Computed values

| Crystal | Space group | Functional | Result | experiment |
|---|---|---|---|---|
| tetragonal CdBe4Po4Te | I-4, #82 | hybrid DFT (HSE06) | calculated bandgap energy 2.19 eV | - |
| 3R-CuLaO2 | - | PBE0 | volume per atom 18.1 Å^3/atom | volume 18.10 Å³/atom (diffraction) |